composition & method & cell volume \\
\hline
TaCr2 (P63/mmc, Z = 4, diffraction) & experiment & 169.4 Å³, or 14.11 Å³ per atom \\
Cr2O3 (corundum, R-3c, hexagonal axes, Z = 6) & experiment & 289.5 Å³, or 9.65 Å³ per atom \\
CuC4N10H6Cl (P2/c, 44 atoms per cell, 292 K, diffraction) & experiment & 516.4 Å³, or 11.74 Å³ per atom \\
CoP (Pnma, 8 atoms per cell, powder X-ray diffraction) & experiment & 93.14 Å³, or 11.64 Å³ per atom \\
C9H12I (P-1, 44 atoms per cell, 100 K, diffraction) & experiment & 383.2 Å³, or 8.71 Å³ per atom \\
H12C4N2O9 (Pnma, 108 atoms per cell, diffraction) & experiment & 954.9 Å³, or 8.84 Å³ per atom \\
VPtSi (Pnma, 12 atoms per cell, powder XRD) & experiment & 169.7 Å³, or 14.14 Å³ per atom \\
CsCrF4 (P-62m, Z = 3, powder, 298 K, X-ray Rietveld) & experiment & 308.3 Å³, or 17.13 Å³ per atom \\
Fe2C9O9 (P63/m, Z = 2, diffraction) & experiment & 575.7 Å³, or 14.39 Å³ per atom \\
CoMnSn (Ni2In type, P63/mmc, 6 atoms per cell, 295 K, X-ray powder diffraction) & experiment & 84.16 Å³, or 14.03 Å³ per atom \\
CsCuCl3 (α, hexagonal perovskite, P63/mmc, 10 atoms per cell, 466 K) & experiment & 279.6 Å³, or 27.96 Å³ per atom \\
AlCuO2 (P63/mmc, 8 atoms per cell) & experiment & 80.31 Å³, or 10.04 Å³ per atom \\
Nd (dhcp, P63/mmc, 4 atoms per cell, 298 K) & experiment & 136.5 Å³, or 34.13 Å³ per atom \\
PrGa2 (AlB2 type, P6/mmm, 3 atoms per cell, X-ray powder diffraction) & experiment & 68.09 Å³, or 22.70 Å³ per atom \\
NbN (δ, NaCl type, Fm-3m, 8 atoms per cell, N-deficient, NbN0.88-NbN0.98) & experiment & 84.49 Å³, or 10.56 Å³ per atom \\
Nb2Te3O11 (P21212, 32 atoms per cell, diffraction) & experiment & 481 Å³, or 15.03 Å³ per atom \\
Rb (bcc, A2, Im-3m, 2 atoms per cell, 100 K) & experiment & 177.5 Å³, or 88.75 Å³ per atom \\
HgPd (P4/mmm, Z = 1, diffraction) & experiment & 33.9 Å³, or 16.95 Å³ per atom \\
Cr5Si3 (T1 tetragonal, I4/mcm, Z = 4) & experiment & 392.5 Å³, or 12.27 Å³ per atom \\
HoFeO3 (orthorhombic GdFeO3-type perovskite, Pnma, 20 atoms per cell, 300 K, Pbnm setting, powder XRD) & experiment & 224.8 Å³, or 11.24 Å³ per atom \\
C10H14CdN8O2 (P-1, Z = 1, 293 K, diffraction) & experiment & 387.3 Å³, or 11.07 Å³ per atom \\
Be (c.p.h., P63/mmc, 2 atoms per cell, powder, 297 K, X-ray diffraction) & experiment & 16.22 Å³, or 8.11 Å³ per atom \\
Mg3Hg (Na3As type, P63/mmc, 8 atoms per cell) & experiment & 174.2 Å³, or 21.77 Å³ per atom \\
EuBO3 (P-1, Z = 4, diffraction) & experiment & 232.8 Å³, or 11.64 Å³ per atom \\
KC4O6N2H6SF (P-1, 42 atoms per cell, diffraction) & experiment & 446.2 Å³, or 10.62 Å³ per atom \\
Gd2Zr2O7 (pyrochlore, Fd-3m, 88 atoms per cell, powder, 1373 K, approximate, high-temperature XRD) & experiment & 1208 Å³, or 13.73 Å³ per atom \\
Bi (α, R-3m, hexagonal axes, 6 atoms per cell, 298 K, hexagonal cell, average of several determinations) & experiment & 212.3 Å³, or 35.39 Å³ per atom \\
TbP (Fm-3m, 8 atoms per cell, diffraction) & experiment & 184 Å³, or 23.00 Å³ per atom \\
V2O3 (karelianite, R-3c, hexagonal axes, Z = 6) & experiment & 297.7 Å³, or 9.92 Å³ per atom \\
C16H11N3 (P-1, 60 atoms per cell, 293 K, diffraction) & experiment & 593.2 Å³, or 9.89 Å³ per atom \\
Rb2ZnO2 (P21/c, 40 atoms per cell, diffraction) & experiment & 846 Å³, or 21.15 Å³ per atom \\
La2NiSb (Pnma, Z = 4, powder and single-crystal X-ray diffraction) & experiment & 446.3 Å³, or 27.90 Å³ per atom \\